According to HSE06, CaMgP2Sr [No. 36] has a calculated direct band gap of 2.09 eV. According to HSE06, Au2U [No. 63] has a density of states N(E) averaged over approximately EF ± 0.2 eV of 0.465 states/eV per atom, a spin polarization ratio near the Fermi energy of 16.40 % and a highest spin magnetic moment among all atomic sites of 2.746 μB. In experiments on Au2U (P6/mmm), the ordered moment is 1 μB (for U, 2 K, magnetometry and neutron diffraction). At the r2SCAN+U level, Ti16O31 [Cm] shows a formation enthalpy of -3.24 eV atom⁻¹. According to r2SCAN, ordered Cd0.75Zn0.25F2 [No. 221] has an E_hull of 51 meV atom⁻¹, a crystal binding energy relative to isolated atoms of 3.44 eV atom⁻¹ and a D_calc of 6.21 g/cm^3. According to r2SCAN+rVV10, CsGaS3 [No. 14] has an electric field gradient Vzz at Cs of -4.61 ×10²¹ V/m², a quadrupole asymmetry parameter for cesium of 0.77, a magnitude of CQ(Cs) of 0.383 MHz, a highest ν_NQR(Cs) of 0.077 MHz, an electric field gradient Vzz at Ga of 2.02 ×10²¹ V/m² and a quadrupole asymmetry parameter for gallium of 0.80. At the r2SCAN level, NbPt6Ag [P4/mmm] shows an interband imaginary permittivity ε″ at 0.5 eV of 30, an interband imaginary permittivity ε″ at 0.75 eV of 40, an interband imaginary permittivity ε″ at 1 eV of 54, an interband imaginary permittivity ε″ at 1.25 eV of 46, an interband imaginary permittivity ε″ at 1.5 eV of 39 and an interband imaginary permittivity ε″ at 2 eV of 49. At the r2SCAN level, Ca2PbSn3Te6 [No. 5] shows a mean atomic volume of 33.1 Å3/atom. At the r2SCAN level, Ca2IrRuSi2 [No. 115] shows a mean atomic volume of 19.8 Å3/atom. At the LDA level, Al2Cu2Hf2NiRh [No. 115] shows a formation enthalpy of -0.59 eV atom⁻¹. At the BLYP level, FeSb2O4 [P42/mbc] (remark: in its own antiferromagnetic order) shows a magnetic moment of 0.00 μ_B/atom. At the r2SCAN+rVV10 level, Ag3Br2Cl6Th [No. 12] shows a D(EF) of 0.55 per eV per atom. At the r2SCAN level, Nb2GaC [R3m] (remark: metallic, and in good metals electrons carry most of the heat) shows an electronic thermal conductivity from the Wiedemann–Franz law at 300 K of 36 W m-1 K-1, a Pugh's ductility index (B/G) of 1.64, a longitudinal speed of sound of 6.66 km/s, a S-wave velocity VS of 3.86 km/s, a Debye sound velocity vD of 4.29 km/s, a Debye temperature (ΘD) of 525 K and a minimum lattice thermal conductivity of 1.4 W m-1 K-1.